First-principles data

Sc2PtSi2 [C2/m] by r²SCAN → shear modulus 62.4 GPa, Young's modulus 161 GPa, Poisson ratio 0.29, density 6.54 g/cm³, hydrostatic bulk modulus 128 GPa, universal anisotropy index 0.30
CaAuZn11 [C2/m, No. 12] by r²SCAN → volume 15.8 Å³/atom
TlCuO [P21/c] by r²SCAN+U → bulk modulus 26 GPa
BaCa2Ge4 [Immm, No. 71] by r²SCAN → unscreened plasma energy of free electrons 3.55 eV, least unscreened plasma energy over polarisations 2.37 eV, lowest plasmon 12.57 eV, sunlight absorbed by an opaque piece 57 %, daylight through a 10 nm film 34 %, width of hyperbolic range 0.11 eV
Mg2Ir2Sn [C2/c] by r²SCAN → permittivity at 633 nm (ε1) 3.9, permittivity at 633 nm (ε2) 19
TiTaAu [P4/nmm, No. 129] by r²SCAN → states at Fermi level with spin-orbit coupling 0.86 per eV per atom
TaMoN(001)/Mo(100) interface by r²SCAN+rVV10 → work of separation 4.66 J/m², shortest distance across 2.06 Å, contact potential -1.04 eV
NiS [Fm-3m, No. 225] by r²SCAN, quasi-harmonic to first order → mean linear thermal expansion at 300 K by r2SCAN 7.9 10⁻⁶/K, mean linear thermal expansion from 300 to 1000 K by r2SCAN 8.6 10⁻⁶/K, mean Grüneisen parameter at 300 K by r2SCAN 0.43, thermal pressure coefficient at 300 K by r2SCAN 0.97 MPa/K; vs measured: NiS (R3m): linear thermal expansion coefficient = 14.5 10⁻⁶/K (295 K)
Sc11Nb3O24 [P1, No. 1], V_O, site 1a at 0.31 0.76 0.12, in the growth that favours it most by r²SCAN with HSE06 band edges (remark: further charges may be stable) → formation energy with Fermi level at valence band top (charge +2) -5.45 eV, formation energy with Fermi level at valence band top (charge +1) -1.94 eV, formation energy with Fermi level at valence band top (charge 0) 2.09 eV
MgGeO3 ilmenite, -1.5% uniaxial strain along [1-100], other dimensions held by HSE06+BSE → refractive index at 589 nm with excitons 1.890; vs measured: unstrained MgGeO3 (phase not stated): refractive index = 1.755 (at 589 nm, middle principal value)
BaMg3Te4 [P63/mmc, No. 194] by r²SCAN → volume 30.1 Å³/atom
(131) ZrNiSi2 surface [Cmcm, No. 63] by RPBE → adsorption energy of whole N2 in RPBE -0.41 eV
Mg6ZnMnO8 [P4/mmm], (001) surface by r²SCAN+U → surface energy 0.93 J/m2
Zr2Pd2Au [Cmcm, No. 63] by r²SCAN → states at the Fermi level 0.57 per eV per atom
Cs2TeCl4Br2 [I4/mmm, No. 139] by mBEEF → volume 36.2 Å³/atom
GaSb-I, Mg_Ga by r²SCAN+rVV10 with HSE06 band edges → transition level above valence band (0/-1) 0.02 eV, transition level below conduction band (0/-1) 0.86 eV
monoclinic LaTaO4, Mg_i by a hydrogen-like model (on r²SCAN's band mass) (remark: a hydrogen-like estimate) → defect's donor level, below the conduction-band bottom 0.01 eV, defect's deepest level, from the nearer band edge 0.02 eV
(100) Ti2TaNb8 surface [C2/m, No. 12], 11.6 Å film by HSE → density of states within about 0.2 eV of the Fermi level 1.003 states/eV per atom
CaRhBi2 [P4/nmm] by r²SCAN+rVV10 → log moment slope with log volume 2.40, hydrostatic bulk modulus 51.7 GPa
ordered Ga0.5Al0.5Sb [I-42d, No. 122] by HSE06 + spin-orbit coupling → undoped conductivity over relaxation time (600 K) 4.7e-05 ×10¹⁸ per Ω m s, undoped conductivity over relaxation time (900 K) 0.0052 ×10¹⁸ per Ω m s
Bi4CdO8 [P-1, No. 2] by r²SCAN → theoretical band gap 1.26 eV
La6MgGe2Se14 [P3] by HSE → electronic permittivity 7.26, refractive index 2.69, birefringence 0.035, reflectance below the gap 0.210, electronic polarisability 98.5 Å³ per formula unit
SrCuOSe [P63mc, No. 186] by r²SCAN → magnetisation 0.080 T, spin polarisation at Fermi level -38 %
RuWO5 [Amm2, No. 38] by MACE-MPA-0 (machine-learned potential) → lowest optical phonon at the zone centre (negative if imaginary) 86.43 cm⁻¹
K2NbI2Br4 [C2/m, No. 12] by r²SCAN+rVV10 → energy of formation -1.34 eV/atom
shimazakiite-4O (Ca2B2O5) by r²SCAN → largest longitudinal e 0.07 C/m², largest longitudinal d 1.1 pC/N, largest shear d 4.6 pC/N, size of hydrostatic d 0.0 pC/N, largest longitudinal g 16.2 mV m/N, largest thickness coupling k2 0.0 %
Au5Bi [P2/m, No. 10] by GGA-PBEsol → density 17.52 g/cm³, lattice constant a 4.430 Å, lattice constant b 4.112 Å, lattice constant c 6.579 Å, β of the conventional cell 109.2 °, mean distance from the Bi site to its 12 nearest neighbours 3.024 Å
(021) ScSi3 surface [Cmcm, No. 63] by r²SCAN → work function 4.84 eV
Mo2O5 [P-1, No. 2] by r²SCAN+U → density 4.17 g/cm³, energy above competing phases 33 meV/atom
MnPaTiO6 [C2/c] by r²SCAN+U → effective density of valence states at 300 K 1.2e+20 per cm³, distance to the next valence band of its spin 0.00 eV, distance to the valence top of the other spin 0.01 eV
BaZrNi2Sb2 [R3m, No. 160] by GGA-PBEsol → energy of formation -0.69 eV/atom
YCu3Te3 [Pnnm, No. 58] by HSE → theoretical band gap 0.97 eV; vs measured: YCu3Te3 (trigonal, P-3): band gap = 0.72 eV (thermal gap from conductivity)